Calculations on Ni5CuGa2 (R-3m) with r2SCAN meta-GGA yield a net magnetization of 0.00 μ_B/atom. With HSE06 hybrid DFT, we obtain for NaAlTe2 (I4/mcm) a calculated smallest direct band-gap energy Eg,dir of 2.03 eV. Calculations on Ga3AsS3 (Amm2, no. 38) with r2SCAN meta-GGA yield a m*_DOS,e of 0.20 m_e, a smallest principal value of the conduction-band effective mass tensor of 0.17 m_e, an electron effective mass in the heaviest direction of 0.25 m_e, an interband spacing to the next-higher band at the electron band edge of 0.13 eV, a m*_DOS,h of 5.24 m_e and an effective hole mass mh* along the direction of smallest mass of 0.42 m_e. With DFT (PBE), we obtain for Zr2GaB2 (P-6m2, no. 187) an average volume per atom of 14.4 Å³ per atom. Calculations on LuNiSn (Pnma, no. 62) with r2SCAN meta-GGA yield a bulk modulus K of 105 GPa. With DFT (PBEsol), we obtain for cubic aluminium phosphide (under biaxial strain of +3% in the (001) plane) a calculated Eg^dir of 2.710 eV. When unstrained AlP (F-43m) is measured, the smallest direct gap is 3.6 eV (298 K, at zone centre). With DFT (PBEsol), we obtain for WGeSi (I4mm, no. 107) an electrical resistivity at 300 K of 15.5 μΩ·cm. Calculations on RbNdTe4 (P4/nbm, no. 125) with HSE06 hybrid DFT (remark: 4f levels left out) yield a calculated band gap Eg of 0.81 eV. Calculations on ScHfZr (Pmmn, no. 59) with r2SCAN meta-GGA yield an E_form of 0.01 eV atom⁻¹. Calculations on 2H-SiC (P63mc) (+1% biaxial strain in the (10-10) plane) with DFT (PBE) yield an energy difference ΔE with respect to the unstrained lattice of 2.963 meV/atom and an average of the two in-plane principal stresses (tension taken as positive) of 5.209 GPa. Calculations on STO (I4cm, no. 108) with r2SCAN meta-GGA yield an E_form of -3.45 eV atom⁻¹. In the lab, SrTiO3 (Pm-3m) shows a formation enthalpy of -1672.4 kJ/mol, or -3.4666 eV/atom (298 K). With r2SCAN meta-GGA, we obtain for AgMgAuO4 (Imma, no. 74) an E_hull (compound itself excluded from the hull) of 134 meV/atom. With DFT (PBEsol), we obtain for PtNiCu (P3m1, no. 156) a maximum spin magnetic moment on a single atom of 0.556 μB. With r2SCAN, of the electrons alone, at long wavelengths, we obtain for Li2SeO4·H2O (P21, no. 4) a n of 1.531 and an optical anisotropy Δn of 0.038. Calculations on NaGa2AlF6 (Fm-3m, no. 225) with r2SCAN meta-GGA yield an average volume per atom of 13.3 Å³ per atom. With DFT (PBEsol), we obtain for TiMo (Pm-3m) an average volume per atom of 15.3 Å³ per atom. Calculations on alpha-quartz-type gallium orthoarsenate ([11-20] axis strained uniaxially by -1.6%) with HSE06@PBE yield a calculated band gap Eg of 5.14 eV. With r2SCAN meta-GGA, we obtain for Cr2SiB2 (Pmmn, no. 59) (spin-unpolarized) a shear modulus of 195 GPa and a Young modulus of 474 GPa. Calculations on CaZnGa (Imm2, no. 44) with r2SCAN meta-GGA yield a width of the photon-energy interval showing hyperbolic behaviour of 0.00 eV, a C* of 5, a CIE L* of 83, an a* of -3, a b* color value (+ yellow, − blue) of 4 and a smallest principal plasma frequency ħω_p of 3.67 eV. With DFT (PBEsol), we obtain for NaZnAs (P4/nmm) (-2.25% biaxial strain in the (001) plane) (remark: without LO-TO splitting) a highest Γ-point phonon frequency of 234 cm⁻¹. Calculations on Ca4SbCl5 (C2/m, no. 12) with r2SCAN+rVV10 yield an average volume per atom of 29.2 Å³ per atom. With r2SCAN+U, we obtain for CaCrMoO4 (Imma, no. 74) (remark: the magnetic order is undecided) a highest magnetic moment on any atom of 2.48 μB, a magnetic polarization J of 0.00 T and an E(lowest non-FM order) − E(FM) of -36 meV per magnetic atom. Calculations on an ultrathin sheet of 2H graphite (carbon) (number of layers: 5) with DFT-LDA (remark: doubtful: differences from other cells or methods may come from unequal k-meshes, smearings or other settings) yield a cleavage energy of 0.15 J/m^2. Calculations on antifluorite potassium selenide with DFT (PBEsol) (remark: doubtful) yield a directionally averaged hole effective mass (harmonic mean) of 2.829 m_e. Calculations on AlBAs2 (R3m, no. 160) with HSE06 hybrid DFT yield a calculated band gap Eg of 1.10 eV. Calculations on Hf2PdH2 (I4/mmm) with r2SCAN meta-GGA yield a D_calc of 12.40 g cm⁻³, a cohesive energy per atom of 4.85 eV atom⁻¹ and a D(EF) of 0.71 per eV per atom. With HSE06 hybrid DFT, we obtain for Li7Mg3Si2 (P-3m1) a D_calc of 1.44 g cm⁻³ and an E_hull (compound itself excluded from the hull) of 82 meV/atom. Calculations on La7As2Se6 (Fm-3m, no. 225) with r2SCAN meta-GGA yield a D_calc of 5.76 g cm⁻³, an E_hull (compound itself excluded from the hull) of 12 meV/atom, a cohesive energy per atom of 5.42 eV atom⁻¹ and a D(EF) of 0.36 per eV per atom. Calculations on ordered In0.5Ga0.5N (P-4m2, no. 115) ([001] axis strained uniaxially by +2.4%) with GW (G₀W₀@PBE) yield a calculated band gap Eg of 0.83 eV. As measured, In0.5Ga0.5N (alloy, wurtzite, P63mc) has a band gap of 1.75 eV (film, 295 K, optical absorption). With r2SCAN meta-GGA, we obtain for Y4Cu3Al5 (Amm2) a shear modulus of 54 GPa and a Young modulus of 135 GPa. With DFT (PBEsol), we obtain for Na2NbVO6 (R3, no. 146) an optical dielectric constant of 4.43, a frequency of the softest optical mode at the Brillouin-zone center of 175 cm⁻¹, a highest Γ-point phonon frequency including LO–TO splitting of 823 cm⁻¹, a static birefringence of 2.34 and an ω_min of the polar optical modes of 175 cm⁻¹. With DFT (PBE), we obtain for Cu2Ge (P4/nmm, no. 129) a calculated band gap Eg of 0.00 eV.